Simulation summary

Be₂Sn₂As₃P [C2], O atom occupying an As lattice site (O_As), 4c site (0.25, 0.74, 0.7) | r²SCAN with HSE06 band edges (remark: further charges may be stable) | number of unpaired electrons per defect of charge +1 0.00 | number of unpaired electrons per defect of charge -1 0.00 | number of unpaired electrons per defect of charge -2 1
K₂Ge(IO₃)₆ [R3̄], Ba atom occupying a K lattice site (Ba_K), at the chemical potentials of the host's decomposition phases | r²SCAN with HSE06 band edges (remark: further charges may be stable) | defect formation energy of the +1 charge state for E_F at the valence band edge -1.51 eV
CsRbTl₂Br₈ [I4̄] | r²SCAN+rVV10 | CBM effective mass 0.71 mₑ
BaAgF₄ [I4/mcm] | HSE06 hybrid DFT | computed E_gap 3.1 eV
Sc₃Pt [Pnma] | r2SCAN meta-GGA | magnetic moment per atom 0.0 μ_B/atom
C₂₂H₂₀Ag₂F₆N₄O₆S₂ [P1̄] | r²SCAN+rVV10 | elastic tensor component C24 -6.3 GPa | elastic tensor component C25 3.3 GPa | elastic tensor component C26 -4.7 GPa | elastic tensor component C34 -4.2 GPa | elastic tensor component C35 3.1 GPa | elastic tensor component C36 -3.1 GPa
Ba₂SiO₄ [I4/mmm] | GGA-PBEsol (remark: without LO-TO splitting) | highest Γ-point phonon frequency 671 1/cm [measured: Ba2SiO4 (Pnma): highest zone-centre phonon = 910 cm⁻¹ (powder, Raman)]
K₂YIO₆ [Fm3̄m] | r2SCAN meta-GGA | energy separation between the two highest valence bands 0.00 eV
MgGeTeO₆ [P4₂nm] | r²SCAN, under hydrostatic pressure | bulk modulus B under hydrostatic conditions 196 GPa
Sr2Rh4ZnGe3 [P-4m2] | r2SCAN meta-GGA | lightness (L*) 79 | CIELAB a* (+ red, − green) 1 | b* 2 | chroma in the CIE L*a*b* colour space 3
Cu₂ZnSiSe₄ [Pmn2₁], neutral Si vacancy (V_Si), Si-rich growth conditions | r2SCAN meta-GGA | ΔE_f without atomic relaxation 3.42 eV
Na3CeCr2Se6 [C2/m] | r2SCAN meta-GGA | resistivity × MFP, worst axis 494 ×10⁻¹⁶ Ω m² | current spin polarization 100 %
InAlP₂ [I4̄2d], self-trapped hole (STH) | r2SCAN meta-GGA (remark: no self-trapped carrier was found) | trapping energy 0.00 eV
YbCN₂ [Pnma] | r2SCAN meta-GGA | V_zz(C) -3.86 ×10²¹ V/m² | (V_xx − V_yy)/V_zz at the C site 0.03
Ni₂Ga₃/ZnSe(001) interface | r²SCAN with HSE06 band edges (remark: this method failed its lab check) | Schottky barrier to the conduction band 0.85 eV | Schottky barrier to the valence band 1.44 eV
MgTl₂MnF₆ [Fm3̄m] | r²SCAN+rVV10 | maximum local spin moment 4.440 μ_B
YPt2GaSi [P4/nmm] | r2SCAN meta-GGA | unscreened intraband plasma energy 4.98 eV | lowest principal unscreened plasma frequency 3.50 eV | first (lowest) plasmon energy 15.60 eV | −ε_1/ε_2 at 633 nm 0.58 | absorptance averaged over the solar spectrum in the opaque limit 39 % | fraction of daylight transmitted by a 10-nm-thick film 41 %
Ca₂ScHfSb₄ [P2/m] | r²SCAN+rVV10 | V_zz(Sc) -0.65 ×10²¹ V/m² | (V_xx − V_yy)/V_zz at the Sc site 0.65 | size of the Sc NMR quadrupolar coupling C_Q 3.48 MHz | Sc NQR frequency ν_NQR (highest line) 0.713 MHz | V_zz(Hf) -3.63 ×10²¹ V/m² | (V_xx − V_yy)/V_zz at the Hf site 0.94
Ti₄Cr₃Mn₅(001) surface [Amm2], Mn termination above 2 Ti and, on the other side, Cr termination above 2 Ti | r2SCAN meta-GGA | mean specific surface energy 2.07 J m-2 | average isotropic surface stress (positive = tensile) -1.5 N/m
In/AlGaN₂(0001̄) interface | r2SCAN meta-GGA | interfacial energy 1.46 J m-2
Cu₃Ga [Pm3̄m] | MACE-MPA-0 (machine-learned potential) | longitudinal wave velocity of the polycrystalline aggregate 4.578 km s⁻¹ | transverse acoustic velocity v_T in polycrystalline form 2.205 km s⁻¹ | θ_D from the mean sound velocity 316.6 K
HfMn₆Al₆ [Imm2] | r2SCAN meta-GGA | avg. Bader charge (Hf) 1.41 e | avg. Bader charge (Mn) -0.71 e | avg. Bader charge (Al) 0.47 e
TiNiAs [P6̄2m] | r2SCAN meta-GGA | mean Bader basin volume V_Bader of Ti 10.3 Å3 | mean Bader basin volume V_Bader of Ni 12.4 Å3 | mean Bader basin volume V_Bader of As 18.5 Å3
Ca₃CuFe₁₂Ti₁₆O₄₈ [P1] | r²SCAN+U | crystal density 4.75 g/cm^3 | decomposition energy (negative if stable) 55 meV atom⁻¹
IrAgZn₄ [C2/m] | r2SCAN meta-GGA | average volume per atom 14 Å^3/atom
Rb2Hg2PuTe4 [C2/m] | r²SCAN+rVV10 | magnetic moment per atom 0.6 μ_B/atom
Mg₂ZrIr₃ [Cmmm] | r2SCAN meta-GGA | ε_1 at 633 nm -3.5 | dielectric loss factor ε″ at 633 nm wavelength 19
K₂BaCe₃O₈ [R3m] | HSE06 hybrid DFT | computed E_gap 4.2 eV
NaPtO(SO₄) [C2/c] | HSE06 hybrid DFT | highest Pt on-site moment magnitude within atom-centered spheres 0.29 μ_B
ZnAlPSe [Pca2₁] | r²SCAN+rVV10 | crystal density 3.93 g/cm^3 | decomposition energy (negative if stable) 10 meV atom⁻¹ | E_coh per atom 3.69 eV/atom
TiTaC [Imma] | r2SCAN meta-GGA | ΔE_f -0.6 eV/atom
LiCr₂TaO₆ [R3] | r²SCAN+U | density of states effective mass for electrons 6.1 mₑ | effective density of states for electrons at T = 300 K 3.8e+20 cm⁻³ | energy offset of the next same-spin conduction band 0.14 eV | effective mass of a hole (m*_h) 18 mₑ | DOS effective mass m*_DOS (holes) 25 mₑ | N_V (300 K) 3.1e+21 cm⁻³